Q: What does r2SCAN+U give for BaNi(SO4)2 in C2/m?
A: The phonon contribution to the entropy (T = 50 K) is 23 J/(mol K), the phonon contribution to the entropy (T = 100 K) is 72 J/(mol K), the phonon contribution to the entropy (T = 200 K) is 160 J/(mol K), the phonon contribution to the entropy (T = 298 K) is 232 J/(mol K), the phonon contribution to the entropy (T = 600 K) is 391 J/(mol K) and the phonon contribution to the entropy (T = 1000 K) is 530 J/(mol K).

Q: What does r²SCAN give for half-Heusler YNiSb?
A: The phonon contribution to the entropy (T = 50 K) is 8.7 J/(mol K), the phonon contribution to the entropy (T = 100 K) is 34.2 J/(mol K), the phonon contribution to the entropy (T = 200 K) is 76.2 J/(mol K), the phonon contribution to the entropy (T = 298 K) is 103.8 J/(mol K), the phonon contribution to the entropy (T = 600 K) is 154.8 J/(mol K) and the phonon contribution to the entropy (T = 1000 K) is 192.9 J/(mol K).

Task: estimate the r²SCAN result for the barium bismuth ruthenium oxide BaBiRuO₆ in P312.
Answer: phonon contribution to the entropy (T = 50 K) 25.2 J/(mol K), phonon contribution to the entropy (T = 100 K) 67.5 J/(mol K), phonon contribution to the entropy (T = 200 K) 144.9 J/(mol K), phonon contribution to the entropy (T = 298 K) 209.7 J/(mol K), phonon contribution to the entropy (T = 600 K) 346.5 J/(mol K) and phonon contribution to the entropy (T = 1000 K) 457.2 J/(mol K)

Q: What does r²SCAN give for the cobalt gallium sulfide CoGa₂S₄ in I4̄?
A: The phonon contribution to the entropy (T = 50 K) is 16.8 J/(mol K), the phonon contribution to the entropy (T = 100 K) is 56.7 J/(mol K), the phonon contribution to the entropy (T = 200 K) is 133.0 J/(mol K), the phonon contribution to the entropy (T = 298 K) is 191.1 J/(mol K), the phonon contribution to the entropy (T = 600 K) is 305.9 J/(mol K) and the phonon contribution to the entropy (T = 1000 K) is 393.4 J/(mol K).

Q: What does r²SCAN give for NbFeRuGa intermetallic in F4̄3m?
A: The phonon contribution to the entropy (T = 50 K) is 4.4 J/(mol K), the phonon contribution to the entropy (T = 100 K) is 26.8 J/(mol K), the phonon contribution to the entropy (T = 200 K) is 75.6 J/(mol K), the phonon contribution to the entropy (T = 298 K) is 110.8 J/(mol K), the phonon contribution to the entropy (T = 600 K) is 177.6 J/(mol K) and the phonon contribution to the entropy (T = 1000 K) is 228.0 J/(mol K).

Task: estimate the r²SCAN result for the palladium tin fluoride PdSnF₆ in R3̄.
Answer: phonon contribution to the entropy (T = 50 K) 20.0 J/(mol K), phonon contribution to the entropy (T = 100 K) 63.2 J/(mol K), phonon contribution to the entropy (T = 200 K) 144.0 J/(mol K), phonon contribution to the entropy (T = 298 K) 206.4 J/(mol K), phonon contribution to the entropy (T = 600 K) 332.8 J/(mol K) and phonon contribution to the entropy (T = 1000 K) 431.2 J/(mol K)

Q: What does r²SCAN give for the bismuth oxide BiO₂ in C2/c?
A: The phonon contribution to the entropy (T = 50 K) is 0.32 k_B per atom, the phonon contribution to the entropy (T = 100 K) is 0.94 k_B per atom, the phonon contribution to the entropy (T = 200 K) is 2.07 k_B per atom, the phonon contribution to the entropy (T = 298 K) is 2.97 k_B per atom, the phonon contribution to the entropy (T = 600 K) is 4.83 k_B per atom and the phonon contribution to the entropy (T = 1000 K) is 6.31 k_B per atom.

Q: What does r2SCAN+rVV10 give for the silver bismuth fluoride AgBi₂F₁₂ in P1̄?
A: The phonon contribution to the entropy (T = 50 K) is 60 J/(mol K), the phonon contribution to the entropy (T = 100 K) is 156 J/(mol K), the phonon contribution to the entropy (T = 200 K) is 315 J/(mol K), the phonon contribution to the entropy (T = 298 K) is 435 J/(mol K), the phonon contribution to the entropy (T = 600 K) is 674 J/(mol K) and the phonon contribution to the entropy (T = 1000 K) is 860 J/(mol K).

Q: What does r²SCAN give for ScAu₂In intermetallic in Fm3̄m?
A: The phonon contribution to the entropy (T = 50 K) is 42.8 J/(mol K), the phonon contribution to the entropy (T = 100 K) is 90.4 J/(mol K), the phonon contribution to the entropy (T = 200 K) is 151.6 J/(mol K), the phonon contribution to the entropy (T = 298 K) is 190.0 J/(mol K), the phonon contribution to the entropy (T = 600 K) is 258.8 J/(mol K) and the phonon contribution to the entropy (T = 1000 K) is 309.6 J/(mol K).

Task: estimate the r²SCAN result for the sodium oxide NaO₂ in Pnnm.
Answer: phonon contribution to the entropy (T = 50 K) 6.6 J/(mol K), phonon contribution to the entropy (T = 100 K) 24.9 J/(mol K), phonon contribution to the entropy (T = 200 K) 58.8 J/(mol K), phonon contribution to the entropy (T = 298 K) 82.8 J/(mol K), phonon contribution to the entropy (T = 600 K) 129.3 J/(mol K) and phonon contribution to the entropy (T = 1000 K) 165.6 J/(mol K)
Experiment gives NaO2 (cubic, Fm-3m) a standard entropy of 115.9 J/(mol K) (298 K).

Task: estimate the r²SCAN result for the barium indium rhodium oxide Ba₃InRhO₆ in R3̄c.
Answer: phonon contribution to the entropy (T = 50 K) 24 J/(mol K), phonon contribution to the entropy (T = 100 K) 82 J/(mol K), phonon contribution to the entropy (T = 200 K) 192 J/(mol K), phonon contribution to the entropy (T = 298 K) 278 J/(mol K), phonon contribution to the entropy (T = 600 K) 453 J/(mol K) and phonon contribution to the entropy (T = 1000 K) 590 J/(mol K)

Task: estimate the r²SCAN result for the sodium manganese titanium sulfide Na₂MnTiS₄ in P2/m.
Answer: phonon contribution to the entropy (T = 50 K) 16.0 J/(mol K), phonon contribution to the entropy (T = 100 K) 67.2 J/(mol K), phonon contribution to the entropy (T = 200 K) 167.2 J/(mol K), phonon contribution to the entropy (T = 298 K) 237.6 J/(mol K), phonon contribution to the entropy (T = 600 K) 371.2 J/(mol K) and phonon contribution to the entropy (T = 1000 K) 472.0 J/(mol K)

Q: What does r2SCAN+rVV10 give for the cesium strontium cadmium telluride Cs₂SrCd₂Te₄ in C2/m?
A: The phonon contribution to the entropy (T = 50 K) is 106.2 J/(mol K), the phonon contribution to the entropy (T = 100 K) is 225.9 J/(mol K), the phonon contribution to the entropy (T = 200 K) is 369.9 J/(mol K), the phonon contribution to the entropy (T = 298 K) is 457.2 J/(mol K), the phonon contribution to the entropy (T = 600 K) is 612.9 J/(mol K) and the phonon contribution to the entropy (T = 1000 K) is 727.2 J/(mol K).

Task: estimate the r²SCAN result for alpha-Na₂MgPb.
Answer: phonon contribution to the entropy (T = 50 K) 26.4 J/(mol K), phonon contribution to the entropy (T = 100 K) 68.0 J/(mol K), phonon contribution to the entropy (T = 200 K) 126.8 J/(mol K), phonon contribution to the entropy (T = 298 K) 164.4 J/(mol K), phonon contribution to the entropy (T = 600 K) 232.8 J/(mol K) and phonon contribution to the entropy (T = 1000 K) 283.6 J/(mol K)

Task: estimate the r2SCAN+rVV10 result for BiAsO3 in P21/c.
Answer: phonon contribution to the entropy (T = 50 K) 16.5 J/(mol K), phonon contribution to the entropy (T = 100 K) 43.5 J/(mol K), phonon contribution to the entropy (T = 200 K) 89.5 J/(mol K), phonon contribution to the entropy (T = 298 K) 126.0 J/(mol K), phonon contribution to the entropy (T = 600 K) 202.5 J/(mol K) and phonon contribution to the entropy (T = 1000 K) 263.5 J/(mol K)

Task: estimate the r2SCAN+rVV10 result for ordered Ga₀.₇₅Al₀.₂₅Sb in P4̄3m.
Answer: phonon contribution to the entropy (T = 50 K) 10.8 J/(mol K), phonon contribution to the entropy (T = 100 K) 27.8 J/(mol K), phonon contribution to the entropy (T = 200 K) 54.6 J/(mol K), phonon contribution to the entropy (T = 298 K) 72.8 J/(mol K), phonon contribution to the entropy (T = 600 K) 106.6 J/(mol K) and phonon contribution to the entropy (T = 1000 K) 131.8 J/(mol K)

Task: estimate the r²SCAN result for the strontium indium rhodium oxide Sr₂InRh₃O₈ in R3m.
Answer: phonon contribution to the entropy (T = 50 K) 25 J/(mol K), phonon contribution to the entropy (T = 100 K) 78 J/(mol K), phonon contribution to the entropy (T = 200 K) 189 J/(mol K), phonon contribution to the entropy (T = 298 K) 287 J/(mol K), phonon contribution to the entropy (T = 600 K) 500 J/(mol K) and phonon contribution to the entropy (T = 1000 K) 671 J/(mol K)

Q: What does r²SCAN give for RuSe2 in Pa-3?
A: The phonon contribution to the entropy (T = 50 K) is 3.6 J/(mol K), the phonon contribution to the entropy (T = 100 K) is 19.8 J/(mol K), the phonon contribution to the entropy (T = 200 K) is 55.5 J/(mol K), the phonon contribution to the entropy (T = 298 K) is 81.6 J/(mol K), the phonon contribution to the entropy (T = 600 K) is 131.7 J/(mol K) and the phonon contribution to the entropy (T = 1000 K) is 169.5 J/(mol K).
Experimentally, it has a standard entropy of 80.61 J/(mol K) (powder, 298.15 K, adiabatic calorimetry).

Task: estimate the r2SCAN+rVV10 result for Ba2InAlSe5 in Cmc21.
Answer: phonon contribution to the entropy (T = 50 K) 61.2 J/(mol K), phonon contribution to the entropy (T = 100 K) 153.0 J/(mol K), phonon contribution to the entropy (T = 200 K) 281.7 J/(mol K), phonon contribution to the entropy (T = 298 K) 365.4 J/(mol K), phonon contribution to the entropy (T = 600 K) 518.4 J/(mol K) and phonon contribution to the entropy (T = 1000 K) 631.8 J/(mol K)

Task: estimate the r²SCAN result for olivine-type NaTmGeO₄.
Answer: phonon contribution to the entropy (T = 50 K) 9.8 J/(mol K), phonon contribution to the entropy (T = 100 K) 37.8 J/(mol K), phonon contribution to the entropy (T = 200 K) 97.3 J/(mol K), phonon contribution to the entropy (T = 298 K) 146.3 J/(mol K), phonon contribution to the entropy (T = 600 K) 251.3 J/(mol K) and phonon contribution to the entropy (T = 1000 K) 336.0 J/(mol K)

Task: estimate the r²SCAN result for Ba₂GeO₄ in P2₁/m.
Answer: phonon contribution to the entropy (T = 50 K) 28.0 J/(mol K), phonon contribution to the entropy (T = 100 K) 72.1 J/(mol K), phonon contribution to the entropy (T = 200 K) 144.2 J/(mol K), phonon contribution to the entropy (T = 298 K) 197.4 J/(mol K), phonon contribution to the entropy (T = 600 K) 305.9 J/(mol K) and phonon contribution to the entropy (T = 1000 K) 391.3 J/(mol K)

Task: estimate the r2SCAN+rVV10 result for Ag₃NbTe₂Se₂ in Cmm2.
Answer: phonon contribution to the entropy (T = 50 K) 68.8 J/(mol K), phonon contribution to the entropy (T = 100 K) 150.4 J/(mol K), phonon contribution to the entropy (T = 200 K) 266.4 J/(mol K), phonon contribution to the entropy (T = 298 K) 341.6 J/(mol K), phonon contribution to the entropy (T = 600 K) 477.6 J/(mol K) and phonon contribution to the entropy (T = 1000 K) 579.2 J/(mol K)

Q: What does r²SCAN give for C15 ThRu₂?
A: The phonon contribution to the entropy (T = 50 K) is 23.7 J/(mol K), the phonon contribution to the entropy (T = 100 K) is 57.9 J/(mol K), the phonon contribution to the entropy (T = 200 K) is 103.8 J/(mol K), the phonon contribution to the entropy (T = 298 K) is 132.3 J/(mol K), the phonon contribution to the entropy (T = 600 K) is 183.9 J/(mol K) and the phonon contribution to the entropy (T = 1000 K) is 222.0 J/(mol K).

Task: estimate the r2SCAN+rVV10 result for the strontium aluminum antimonide SrAl₂Sb₂ in R3̄m.
Answer: phonon contribution to the entropy (T = 50 K) 25.5 J/(mol K), phonon contribution to the entropy (T = 100 K) 69.0 J/(mol K), phonon contribution to the entropy (T = 200 K) 135.0 J/(mol K), phonon contribution to the entropy (T = 298 K) 180.0 J/(mol K), phonon contribution to the entropy (T = 600 K) 264.0 J/(mol K) and phonon contribution to the entropy (T = 1000 K) 327.0 J/(mol K)